Simulation summary

Q: What does r2SCAN+rVV10 give for BaBiAuTe3 (P21/m)?
A: The bulk modulus B is 35 GPa.

Task: estimate the PET-MAD-S 1.6 (machine-learned potential) result for Ag3C3N3Te2S (Cm).
Answer: bulk modulus B 24 GPa

Q: What does r2SCAN+rVV10 give for BaAgCrTe3 (P21/m)?
A: The bulk modulus B is 42 GPa.

Q: What does r2SCAN give for NaDyPd6O8 (Pm-3)?
A: The bulk modulus B is 181 GPa.

Task: estimate the PET-OMAD-S (machine-learned potential) result for HfTi3N4 (Pmmm).
Answer: bulk modulus B 247 GPa

Task: estimate the PBEsol result for Be2Nb2O7 (P-1).
Answer: bulk modulus B 165 GPa

Q: What does r2SCAN give for ScZr3N (Pm-3m)?
A: The bulk modulus B is 128 GPa.

Q: What does r2SCAN give for Hf2MoC3 (P-3m1)?
A: The bulk modulus B is 280 GPa.

Q: What does r2SCAN give for LuHfTaN4 (P21/c)?
A: The bulk modulus B is 183 GPa.

Task: estimate the PBEsol result for ZnIn2Te2Se2 (C2).
Answer: bulk modulus B 31 GPa

Task: estimate the r2SCAN result for Ca5In2Te6 (R-3m).
Answer: bulk modulus B 30 GPa

Task: estimate the r2SCAN result for Y3Ag3Ge2Si (P-62m).
Answer: bulk modulus B 92 GPa

Task: estimate the r2SCAN result for CaAu4Sn (F-43m).
Answer: bulk modulus B 101 GPa

Task: estimate the r2SCAN result for K3NiO2 (P42/mnm).
Answer: bulk modulus B 34 GPa

Task: estimate the PBEsol result for NiCu35Ge4 (Pmm2).
Answer: bulk modulus B 161 GPa

Q: What does r2SCAN give for Ni4Cu7Zn (P63)?
A: The bulk modulus B is 178 GPa.

Task: estimate the r2SCAN result for Sc2AgAl3 (P-6m2).
Answer: bulk modulus B 90 GPa

Task: estimate the PBEsol result for NaLi2NiBe2Ga4As4 (R-3m).
Answer: bulk modulus B 51 GPa

Q: What does r2SCAN+rVV10 give for YbCd2Sb2 (P-3m1)?
A: The bulk modulus B is 49 GPa.

Task: estimate the r2SCAN result for La3Ru2Sn7 (Cmmm).
Answer: bulk modulus B 80 GPa

Task: estimate the r2SCAN result for Hf3Ni2AuZn3 (P-62m).
Answer: bulk modulus B 152 GPa

Task: estimate the r2SCAN+U result for NbVO4 (C2/m).
Answer: bulk modulus B 178 GPa

Q: What does SevenNet-l3i5 (machine-learned potential) give for Mg2Co3Ga (R-3m)?
A: The bulk modulus B is 104 GPa.

Task: estimate the r2SCAN+rVV10 result for La6InTe5 (C2/m).
Answer: bulk modulus B 56 GPa

Task: estimate the r2SCAN result for La2Pd4AgGe3 (P-4m2).
Answer: bulk modulus B 114 GPa

Task: estimate the PBEsol result for Ti4IrPt3Ge4 (P-43m).
Answer: bulk modulus B 170 GPa

Task: estimate the r2SCAN+rVV10 result for C15H13MnNO5 (P-1).
Answer: bulk modulus B 23 GPa

Q: What does r2SCAN give for YMgAu (P-62m)?
A: The bulk modulus B is 76 GPa.

Task: estimate the r2SCAN result for CuTiTaO5 (P21).
Answer: bulk modulus B 66 GPa

Q: What does r2SCAN give for Ba2ZnTeO6 (Fm-3m)?
A: The bulk modulus B is 133 GPa.
In the lab, Ba2ZnTeO6 (12-layer polytype, R-3m) shows a bulk modulus of 108 GPa (powder, synchrotron X-ray diffraction in a diamond anvil cell with neon).

Q: What does r2SCAN give for AgB2S4O16 (P-1)?
A: The bulk modulus B is 25 GPa.

Task: estimate the PET-OMat-S (machine-learned potential) result for CsKAgSb (Ama2).
Answer: bulk modulus B 14 GPa